According to HSE06, calcium cyanamide (space group P2<sub>1</sub>/c, no. 14) has a theoretical band gap E<sub>g</sub> of 5.41 eV.
At the HSE06 + spin-orbit coupling level, electrons in Cd2Sn2Sb3As (space group C2) shows a largest ratio of power factor to scattering time at 300 K of 0.76 ×10¹⁰ W/(m K² s), a largest ratio of power factor to scattering time at 600 K of 4.6 ×10¹⁰ W/(m K² s) and a largest ratio of power factor to scattering time at 900 K of 13 ×10¹⁰ W/(m K² s).
According to optB88-vdW, beta-tellurium trioxide (ε<sub>biax</sub> = -3% in the (11-20) plane) has an atomic volume of 11.8 Å3/atom. As measured, unstrained TeO3 (R-3c) has a volume of 11.27 Å³/atom (diffraction).
According to r²SCAN, CsAu(SO<sub>4</sub>)<sub>2</sub> (space group P2<sub>1</sub>/c, no. 14) has a CBM effective mass of 40.00 m0.
At the r²SCAN level, Sr2LuRuO6 (space group P21/c) (at 600 K) shows a lattice thermal conductivity κ<sub>L</sub> of 1.9 W/m·K, a phonon thermal conductivity of the isotopically pure crystal of 1.9 W/m·K, a lattice thermal conductivity at a grain size of 100 nm of 1.6 W/m·K, a lattice contribution to the thermal diffusivity of 0.64 mm²/s, an isochoric heat capacity per unit volume of 2.93 MJ/(m³ K) and a heat-capacity-weighted anharmonic phonon linewidth as a percentage of frequency of 6.1.
At the r²SCAN level, Sr<sub>2</sub>GdO<sub>4</sub> (space group Pbam, no. 55) (absolute temperature 600 K) shows a median MFP of heat-carrying phonons of 11 nm, a median group velocity of heat-carrying phonons of 2.5 km s⁻¹ and a thermal-conductivity-weighted median phonon lifetime of 3.9 ps.
According to r2SCAN+rVV10, α-V2O5 (space group Pmmn) (at 300 K) has a lattice thermal conductivity κ<sub>L</sub> of 6.9 W/m·K, a phonon thermal conductivity of the isotopically pure crystal of 7.0 W/m·K, a lattice thermal conductivity at a grain size of 100 nm of 5.3 W/m·K, a lattice contribution to the thermal diffusivity of 2.9 mm²/s, an isochoric heat capacity per unit volume of 2.39 MJ/(m³ K) and a heat-capacity-weighted anharmonic phonon linewidth as a percentage of frequency of 2.4. As measured, it has a thermal conductivity of 4.4 W/(m K) (298 K).
At the r²SCAN level, YCu2In (space group P63/mmc) shows a principal EFG component V<sub>zz</sub> at the Y site of -0.85 ×10²¹ V/m², an EFG asymmetry parameter η at the Y site of 0.00, a principal EFG component V<sub>zz</sub> at the Cu site of -1.12 ×10²¹ V/m², an EFG asymmetry parameter η at the Cu site of 0.00, a magnitude of the Cu quadrupole coupling constant of 5.97 MHz and a frequency of the uppermost Cu NQR line of 2.99 MHz.
According to r²SCAN, Ca<sub>2</sub>NiRh<sub>2</sub> (space group Immm, no. 71) has a mean net atomic charge of Ca from Bader analysis of 1.33 e, a mean net atomic charge of Ni from Bader analysis of -0.45 e and a mean net atomic charge of Rh from Bader analysis of -1.10 e.
According to SCAN+rVV10, ZnHgAs<sub>2</sub>P<sub>2</sub> (space group R3m, no. 160) (superlattice period 1 + 1) (remark: doubtful: it includes the strain energy of another functional's geometry) has an E<sub>form</sub> of 0.21 eV atom⁻¹.
At the r2SCAN + spin-orbit coupling level, AgIn<sub>2</sub>SbTe<sub>2</sub> (space group Cmc2<sub>1</sub>, no. 36) (remark: The undoped crystal's own electrons and holes change the coefficient by 10 μV/K or more up to 10¹⁸ per cm³ at 300 K, up to 10¹⁹ at 600 K and up to 10²⁰ at 900 K, and the second set's often at heavier doping and lower temperature too. Those values, of which some even have their sign reversed, hang on the gap, and on giving electrons and holes the same relaxation time. r2SCAN usually makes a gap too narrow. HSE06 gives these bands a gap of 0.35 eV) shows an intrinsic Seebeck coefficient along the a axis at 300 K of -329 uV/K, an intrinsic Seebeck coefficient along the a axis at 600 K of -221 uV/K, an intrinsic Seebeck coefficient along the a axis at 900 K of -241 uV/K, a Seebeck tensor component S<sub>bb</sub> at 300 K without doping of -190 uV/K, a Seebeck tensor component S<sub>bb</sub> at 600 K without doping of -143 uV/K and a Seebeck tensor component S<sub>bb</sub> at 900 K without doping of -164 uV/K.
At the r²SCAN level, NiCu3 (space group P4/mmm) shows an average Bader volume per Ni atom of 11.1 Å³ and an average Bader volume per Cu atom of 11.1 Å³.